We ran DFT (r2SCAN) on Zn4Cu3Pt [Pmma] and found that its interband imaginary permittivity ε″ at 0.5 eV is 119, its interband imaginary permittivity ε″ at 0.75 eV is 46, its interband imaginary permittivity ε″ at 1 eV is 25, its interband imaginary permittivity ε″ at 1.25 eV is 15, its interband imaginary permittivity ε″ at 1.5 eV is 11 and its interband imaginary permittivity ε″ at 2 eV is 7.5.
We ran DFT (r2SCAN) on Ru4IrGa5 [P4/mmm] and found that its spin polarization of the density of states at the Fermi level is -4 %.
When CeCaAs2 [R-3m] is calculated with r2SCAN+rVV10, the electron band mass is 31.00 m₀.
When substitutional Mn on the Y site in zircon-type yttrium orthovanadate is calculated with r2SCAN with HSE06 band edges (remark: further charges may be stable), the E_ZPL (electron capture, initial charge 0) is 2.36 eV, the structural relaxation energy after a defect of charge 0 captures an electron is 1.45 eV, the mean phonon energy ħω for electron capture at q = 0 is 56 meV, the lower bound to the Huang-Rhys S factor for electron capture at a centre in charge state 0 is 26.0 and the vertical emission energy for radiative electron capture by the 0 state is 0.91 eV.
When Zn4Ru2Y3 [C2/m] is calculated with DFT (r2SCAN), the small-sphere absorption in water over the 400–700 nm range is 17 μm²/μm³ and the small-sphere absorption in water over the 700–1350 nm range is 4.8 μm²/μm³.
We ran DFT (r2SCAN) on BaB2S4 [Cc] and found that its electric field gradient Vzz at Ba is -7.45 ×10²¹ V/m², its asymmetry parameter η of the Ba EFG tensor is 0.24, its magnitude of e²qQ/h at the Ba site is 42.5 MHz and its highest Ba NQR frequency is 21.5 MHz.
When Ag9Mg2Sr [R-3m] is calculated with DFT (r2SCAN), the width of the hyperbolic region is 0.00 eV and the mean imaginary part of the interband dielectric function from 800 to 2500 nm is 41.
We ran DFT (r2SCAN) on CuTmSb2 [P4/nmm] and found that its N(EF) is 0.30 per eV per atom.
When bismuth niobate [Cmc21] is calculated with DFT (r2SCAN) (remark: without LO-TO splitting), the maximum zone-center phonon frequency (no LO-TO splitting) is 876 cm⁻¹. Measurements on BiNbO4 (Pnna) find a highest zone-centre phonon of 894 cm⁻¹ (powder, Raman scattering at room temperature).
We ran r2SCAN+rVV10 on C12H15NO5 [P21] and found that its electric field gradient Vzz at N is -5.76 ×10²¹ V/m², its asymmetry parameter η of the N EFG tensor is 0.14, its magnitude of e²qQ/h at the N site is 2.85 MHz and its highest N NQR frequency is 2.24 MHz.
When mobile holes (h⁺) in NiZrSi [Pnma] is calculated with r2SCAN+SOC (remark: The undoped crystal's own electrons and holes change the coefficient by 10 μV/K or more up to 10²¹ per cm³ at 300 K, up to 10²¹ at 600 K and up to 10²¹ at 900 K, and the second set's often at heavier doping and lower temperature too. Those values, of which some even have their sign reversed, hang on the overlap, and on giving electrons and holes the same relaxation time. HSE06 gives these bands no gap), the thermopower at 300 K for a doping level of 1e+18 cm⁻³ is -42 μV K⁻¹, the thermopower at 300 K for a doping level of 1e+19 cm⁻³ is -41 μV K⁻¹, the thermopower at 300 K for a doping level of 1e+20 cm⁻³ is -34 μV K⁻¹ and the thermopower at 300 K for a doping level of 1e+21 cm⁻³ is 31 μV K⁻¹.
We ran DFT (r2SCAN) on Sr2CN2Br2 [C2/m] and found that its mean atomic volume is 23.1 Å3/atom.
When thorium nitride chloride [P4/nmm] is calculated with DFT (r2SCAN), the ΔEf is -2.44 eV per atom.
We ran DFT (r2SCAN) on ZnCdBe2Te2Se2 [Pmm2] and found that its hole conductivity effective mass (directional harmonic mean) is 0.290 m₀.
When PtRuWV [Pmmm] is calculated with DFT (r2SCAN), the shear modulus μ is 148 GPa, the Young's modulus (Y) is 380 GPa, the lateral contraction ratio ν is 0.29, the ρ is 15.4 g/cc, the bulk modulus of elasticity is 298 GPa and the universal anisotropy factor AU is 0.94.
When CrOBr [Pmmn] is calculated with r2SCAN+U+rVV10 and HSE06, the εs is 7.1.
We ran r2SCAN+rVV10 on antimony-121 Mössbauer spectra of Sn2ZnCdSb4 [I-4] and found that its Sb isomer shift relative to InSb is -0.04 mm/s, its Mössbauer quadrupole coupling of antimony is 11.08 mm/s, its electric field gradient Vzz at Sb is -25.3 ×10²¹ V/m² and its asymmetry parameter η of the Sb EFG tensor is 0.66.
When ZrNaS2 [R-3m] is calculated with DFT (r2SCAN), the mean atomic volume is 19.8 Å3/atom.
We ran r2SCAN+rVV10 with HSE06 band edges on the La2Hf2O7(110) [Fd-3m]/PbS(110) [Fm-3m] interface and found that its valence-band edge of La2Hf2O7 above that of PbS is -2.09 eV.
We ran r2SCAN+rVV10 on ζ′-SnAu5 (-3% biaxial strain in the (0001) plane) (remark: doubtful: the k-mesh, or the interpolation on it, may be too coarse) and found that its electronic DOS in a window of about ±0.2 eV centered on the Fermi energy is 0.284 states/eV per atom.
We ran r2SCAN+rVV10 shifted to the HSE06 gap on UCe2Tl2S6 [C2/m] and found that its computed optical absorption onset relative to Eg is 0.00 eV, its energy at which direct absorption first reaches 10 per micrometre is 2.53 eV, its 589 nm absorption coefficient due to k-conserving transitions is 0.00 per μm and its ideal solar conversion efficiency of a 0.5 micron thick PV cell without phonon-assisted absorption is 7.1 %.
When AlFe8Hf3 [R3m] is calculated with DFT (r2SCAN), the absolute value of the spin moment μS at the Hf site (SOC included) is 0.54 μB, the absolute value of the spin moment μS at the Fe site (SOC included) is 2.38 μB and the total spin mag. moment incl. SO coupling is 15.03 μB per formula unit.
When Au4Ag3InCo2 [Amm2] is calculated with WC (remark: not the ground state; doubtful: it includes the strain energy of another functional's geometry), the ΔEf is 0.09 eV per atom.
We ran PBEsol+DMFT on InPd7 [I4/mmm] and found that its largest screened d-shell local moment in the paramagnetic phase is 0.086 μB, its largest instantaneous d-electron local moment is 0.705 μB and its quasiparticle mass renormalisation is 1.156.